First-principles data

r2SCAN predicts that NbVMoFe (F-43m, cubic) has a mean spins with what they induce (V) of 0.81 μB and a mean spins with what they induce (Fe) of 1.63 μB.
r2SCAN gives Pt8Si (I4/mmm) a states at Fermi level with spin-orbit coupling of 0.97 per eV per atom and a cohesive energy with spin-orbit coupling of 5.23 eV/atom.
r2SCAN gives Ca3La3Pt4 (Amm2) a permittivity at 633 nm (ε1) of -4.1 and a permittivity at 633 nm (ε2) of 10.
PBEsol gives Cd₂BiSbO₆ (R-3, rhombohedral) (on the lattice of Zn2BiSbO6) a lowest optical phonon at the zone centre (negative if imaginary) of 83.58 cm⁻¹, a mean electronic relative permittivity of 5.309, a long-wavelength refractive index (mean over directions) of 2.304 and a birefringence (extraordinary less ordinary index) of 0.116.
r2SCAN+rVV10 gives Rb₂AgAu₃I₈ (C2/c, monoclinic) a gap slope with pressure of -94.3 meV/GPa, a computed gap slope with log volume of 1.54 eV and a hydrostatic bulk modulus of 16.3 GPa.
r2SCAN with HSE06 band edges gives a magnesium dopant on an aluminum site (Mg_{Al}) in SrGaAlS₄ (P4/nbm, tetragonal) (in the growth that favours it most) (remark: further charges may be stable) a formation energy with Fermi level in mid gap of 0.76 eV.
r2SCAN + SOC predicts that holes in Ag2ZnIn2S5 (Cm) (remark: The undoped crystal's own electrons and holes change the coefficient by 10 μV/K or more up to 10¹⁸ per cm³ at 600 K and up to 10¹⁹ at 900 K, and the second set's often at heavier doping and lower temperature too. Those values, of which some even have their sign reversed, hang on the gap, and on giving electrons and holes the same relaxation time. r2SCAN usually makes a gap too narrow. HSE06 gives these bands a gap of 1.25 eV) has a highest power factor over relaxation time (300 K) of 7.1 ×10¹⁰ W/(m K² s), a highest power factor over relaxation time (600 K) of 13 ×10¹⁰ W/(m K² s) and a highest power factor over relaxation time (900 K) of 17 ×10¹⁰ W/(m K² s).
r2SCAN gives langasite-type Ca₃Al₃NbSi₂O₁₄ (remark: signs depend on the cell's orientation) a second-harmonic coefficient (d11) of -0.82 pm/V.
r2SCAN+rVV10 predicts that Y2S3 (R-3c) has a mean electron mass of 1.00 m_e.
DD-RSH-CAM+SOC gives β-Lu₂Si₂O₇ a computed smallest direct gap of 8.676 eV. Measurements on it find an optical gap of 7.15 eV (10 K, exciton peak in synchrotron VUV luminescence excitation).
HSE06+BSE gives orthorhombic tridymite (SiO₂) (C222₁, orthorhombic) (+3.6% shear strain between [001] and [100]) a binding energy of the lowest direct exciton of 1.339 eV and a refractive index at 589 nm with excitons of 1.524. Measurements on unstrained SiO2 (quartz, P3121) find a refractive index of 1.5418 (at 656.3 nm, 293 K). Measurements on unstrained SiO2 (α-quartz, P3121) find an exciton binding energy of 0.6 eV (single crystal, approximate, absorption edge minus first exciton peak).
r2SCAN+U gives Mg₂VO₃ (P-3m1, trigonal) a computed Kane energy of the transition across the least direct gap of 0.00 eV, a computed height of the onset of absorption above the band gap of 0.93 eV, a birefringence at 589 nm of 0.141 and a refractive index at 589 nm of 2.02.
r2SCAN+rVV10 gives Ra₃PuSe₇ (Imm2, orthorhombic) a distance to the next valence band of its spin of 0.05 eV.
r2SCAN+U gives Sr₆AlMo₃O₁₄ (C2, monoclinic) an energy above hull of 4 meV/atom and a density of 5.57 g/cm³.
HISS predicts that tetragonal LaC₂ (I4/mmm, tetragonal) has a density of states within about 0.2 eV of the Fermi level of 0.262 states/eV per atom and a mean Fermi velocity of 9.358 10⁵ m/s.
r2SCAN+rVV10 gives PbInClF₂ (P2₁/m, monoclinic) an energy above hull of 102 meV/atom, a cohesive energy of 3.68 eV/atom, a density of 5.72 g/cm³ and a formation energy with spin-orbit coupling of -1.839 eV/atom.
r2SCAN+U gives double perovskite La₂NiPtO₆ (at 300 K) a lattice thermal conductivity within one 100 nm grain (a) of 3.2 W/(m K), a lattice thermal conductivity within one 100 nm grain (b) of 2.9 W/(m K) and a lattice thermal conductivity within one 100 nm grain (c) of 3.2 W/(m K).
r2SCAN gives ε-TaN (P-62m, hexagonal) (at 600 K) a median speed (heat carriers along the worst direction) of 1.6 km/s and a median lifetime (heat carriers along the worst direction) of 55 ps.
HISS predicts that half-Heusler TiIrSb (at 2 GPa) has a lowest optical phonon at the zone centre (negative if imaginary) of 209.1 cm⁻¹.
rev-vdW-DF2 gives WRu₄Ga₃ (R-3m, rhombohedral) a density of 11.82 g/cm³, an energy above competing phases of -20 meV/atom and a states at Fermi level of 0.33 per eV per atom.
HSE06 gives Y₆InS₄ (Cmcm, orthorhombic) a computed band gap with spin-orbit coupling of 0.00 eV.
r2SCAN+rVV10 predicts that SrGe₂As₂ (P4₂mc, tetragonal) has a band centre from the valence band top (filled shells, As 4p) of -2.95 eV.
r2SCAN and r2SCAN+rVV10 predicts that MgCd₄Se₅ (I-4, tetragonal) has a highest polar longitudinal frequency of 296 cm-1.
r2SCAN+rVV10 predicts that ThH₂I₂ (R-3m, rhombohedral) has a computed least direct gap of 2.70 eV and a computed band gap with spin-orbit coupling of 2.28 eV.